Calculated properties

Within DFT-r2SCAN, pyrochlore gadolinium stannate is found to have a maximum on-site magnetic moment of 6.85 μ_B, a magnetization of 0.00 T and an E(lowest non-FM order) − E(FM) of -3 meV per magnetic atom. When it is measured, the ordered moment is 6 μB (pyrochlore, for Gd, 0.1 K, powder neutron diffraction). hexagonal perovskite Ru2MgBa3O9 was studied in DFT-r2SCAN, where its maximum on-site magnetic moment equals 1.40 μ_B, its magnetization equals 0.00 T and its E(lowest non-FM order) − E(FM) equals -94 meV per magnetic atom. Within DFT-r2SCAN, cubic CdHgRbF6 in F-43m, cubic (remark: the magnetic order is undecided) is found to have a maximum on-site magnetic moment of 0.07 μ_B, a magnetization of 0.02 T and a Fermi-level spin polarization magnitude of 0.00 %. Within DFT-r2SCAN, BaBiHf7O16 in P1 is found to have a maximum on-site magnetic moment of 0.14 μ_B and a magnetization of 0.04 T. Pb16MnZr15O48 in P1 was studied in DFT-r2SCAN (remark: the magnetic order is undecided), where its maximum on-site magnetic moment equals 2.49 μ_B, its magnetization equals 0.03 T and its E(lowest non-FM order) − E(FM) equals 0.0 meV per magnetic atom. triclinic V3LiO3F7 in P1, triclinic was studied in r2SCAN+U, where its maximum on-site magnetic moment equals 1.36 μ_B, its magnetization equals 0.07 T and its E(lowest non-FM order) − E(FM) equals -3 meV per magnetic atom. Within DFT-r2SCAN, tetragonal Ti4CrFeC4H2 in P4mm, tetragonal is found to have a maximum on-site magnetic moment of 2.25 μ_B, a magnetization of 0.00 T, a Fermi-level spin polarization magnitude of 0.00 % and an E(lowest non-FM order) − E(FM) of -95 meV per magnetic atom. Cu3Au-type Zn3Ti was studied in DFT-r2SCAN, where its maximum on-site magnetic moment equals 0.70 μ_B, its magnetization equals 0.00 T, its Fermi-level spin polarization magnitude equals 0.00 % and its E(lowest non-FM order) − E(FM) equals -26 meV per magnetic atom. orthorhombic V2AlO5 in Cmcm, orthorhombic was studied in r2SCAN+rVV10, where its maximum on-site magnetic moment equals 1.11 μ_B, its magnetization equals 0.00 T and its E(lowest non-FM order) − E(FM) equals -7.2 meV per magnetic atom. Within DFT-r2SCAN, orthorhombic Sn4CrTi in F222, orthorhombic is found to have a maximum on-site magnetic moment of 3.20 μ_B, a magnetization of 0.00 T, a Fermi-level spin polarization magnitude of 0.00 % and an E(lowest non-FM order) − E(FM) of -61 meV per magnetic atom. tetragonal Mo8RuZr7O32 in I-42m, tetragonal was studied in r2SCAN+U, where its maximum on-site magnetic moment equals 1.30 μ_B, its magnetization equals 0.37 T and its E(lowest non-FM order) − E(FM) equals 1 meV per magnetic atom. orthorhombic Ru2BaO5 in Cmmm, orthorhombic was studied in DFT-r2SCAN, where its maximum on-site magnetic moment equals 0.82 μ_B, its magnetization equals 0.00 T and its E(lowest non-FM order) − E(FM) equals -142 meV per magnetic atom. Within DFT-r2SCAN, trigonal AlMn8NbHf2 in P3m1, trigonal is found to have a maximum on-site magnetic moment of 3.84 μ_B, a magnetization of 0.33 T and a Fermi-level spin polarization magnitude of 2 %. Within DFT-r2SCAN, trigonal CuNi2Co2 in P-3m1, trigonal (remark: the magnetic order is undecided) is found to have a maximum on-site magnetic moment of 1.93 μ_B, a magnetization of 0.00 T, a Fermi-level spin polarization magnitude of 0.00 % and an E(lowest non-FM order) − E(FM) of 0.0 meV per magnetic atom. orthorhombic Mn2Gd2O7 in Cmc21, orthorhombic was studied in r2SCAN+U (remark: the magnetic order is undecided), where its maximum on-site magnetic moment equals 6.89 μ_B, its magnetization equals 1.88 T and its E(lowest non-FM order) − E(FM) equals 0.0 meV per magnetic atom. orthorhombic AlMn2Ge2 in Cmmm, orthorhombic was studied in DFT-r2SCAN, where its maximum on-site magnetic moment equals 3.84 μ_B, its magnetization equals 0.00 T, its Fermi-level spin polarization magnitude equals 0.00 % and its E(lowest non-FM order) − E(FM) equals -90 meV per magnetic atom. rhombohedral Nb3U in R-3m, rhombohedral was studied in DFT-r2SCAN (remark: the magnetic order is undecided), where its maximum on-site magnetic moment equals 1.34 μ_B, its magnetization equals 0.06 T, its Fermi-level spin polarization magnitude equals 1 % and its E(lowest non-FM order) − E(FM) equals 0.0 meV per magnetic atom. Within DFT-r2SCAN, pyrochlore gadolinium zirconate is found to have a maximum on-site magnetic moment of 6.86 μ_B, a magnetization of 0.00 T and an E(lowest non-FM order) − E(FM) of -2 meV per magnetic atom. orthorhombic Cu3SrO4 in Pmmm, orthorhombic was studied in r2SCAN+U, where its maximum on-site magnetic moment equals 0.63 μ_B, its magnetization equals 0.00 T and its E(lowest non-FM order) − E(FM) equals -17 meV per magnetic atom. Na2CoGeO4 in Pmn21 was studied in r2SCAN+U, where its maximum on-site magnetic moment equals 2.49 μ_B, its magnetization equals 0.00 T and its E(lowest non-FM order) − E(FM) equals -1 meV per magnetic atom. When Na2CoGeO4 (phase not stated) is measured, the ordered moment is 3 μB (for Co, 1.2 K). rhombohedral NpAc6O12 in R-3, rhombohedral was studied in DFT-r2SCAN (remark: the magnetic order is undecided), where its maximum on-site magnetic moment equals 1.05 μ_B, its magnetization equals 0.03 T and its E(lowest non-FM order) − E(FM) equals 0.0 meV per magnetic atom. Within r2SCAN+U, Mg3Co2Mn2O8 in C2/m is found to have a maximum on-site magnetic moment of 4.22 μ_B, a magnetization of 0.00 T and an E(lowest non-FM order) − E(FM) of -6 meV per magnetic atom. Within DFT-r2SCAN, trigonal V2SnCS2 in P-3m1, trigonal (remark: the magnetic order is undecided) is found to have a maximum on-site magnetic moment of 0.06 μ_B, a magnetization of 0.02 T, a Fermi-level spin polarization magnitude of 7 % and an E(lowest non-FM order) − E(FM) of -1 meV per magnetic atom. AgSi15C16 in Cm was studied in DFT-r2SCAN, where its maximum on-site magnetic moment equals 0.31 μ_B, its magnetization equals 0.00 T and its E(lowest non-FM order) − E(FM) equals -16 meV per magnetic atom. triclinic Co3Si4O10F2 in P-1, triclinic was studied in r2SCAN+U+rVV10 (remark: the magnetic order is undecided), where its maximum on-site magnetic moment equals 2.63 μ_B, its magnetization equals 0.47 T and its E(lowest non-FM order) − E(FM) equals 0.0 meV per magnetic atom. Within r2SCAN+rVV10, orthorhombic Ba2O in Ibam, orthorhombic (remark: the magnetic order is undecided) is found to have a maximum on-site magnetic moment of 0.01 μ_B, a magnetization of 0.02 T and a Fermi-level spin polarization magnitude of 20 %. cubic Laves phase Co2Ta was studied in DFT-r2SCAN, where its maximum on-site magnetic moment equals 1.52 μ_B, its magnetization equals 0.95 T, its Fermi-level spin polarization magnitude equals 28 % and its E(lowest non-FM order) − E(FM) equals 35 meV per magnetic atom. Within DFT-r2SCAN, hexagonal iron diboride (FeB2) in P6/mmm, hexagonal is found to have a maximum on-site magnetic moment of 1.84 μ_B and a magnetization of 0.99 T. Within r2SCAN+U, orthorhombic AlMnSbO5 in Pbam, orthorhombic is found to have a maximum on-site magnetic moment of 2.53 μ_B, a magnetization of 0.00 T and an E(lowest non-FM order) − E(FM) of -17 meV per magnetic atom. Within DFT-r2SCAN, ilmenite NiTiO3 in R-3 is found to have a maximum on-site magnetic moment of 1.62 μ_B, a magnetization of 0.00 T and an E(lowest non-FM order) − E(FM) of -5 meV per magnetic atom. Experimentally, it has an ordered moment of 2.2 μB (trigonal, for Ni, 4.2 K) and a saturation moment per atom of 0.446 μB (in a saturating field, 1.5 K, pulsed-field magnetisation). Within DFT-r2SCAN, monoclinic TaGd2O5 in Cm, monoclinic (remark: the magnetic order is undecided) is found to have a maximum on-site magnetic moment of 6.87 μ_B, a magnetization of 0.00 T and an E(lowest non-FM order) − E(FM) of -2 meV per magnetic atom. monoclinic MnLuSiO5 in C2/c, monoclinic was studied in DFT-r2SCAN, where its maximum on-site magnetic moment equals 3.12 μ_B, its magnetization equals 0.00 T and its E(lowest non-FM order) − E(FM) equals -12 meV per magnetic atom.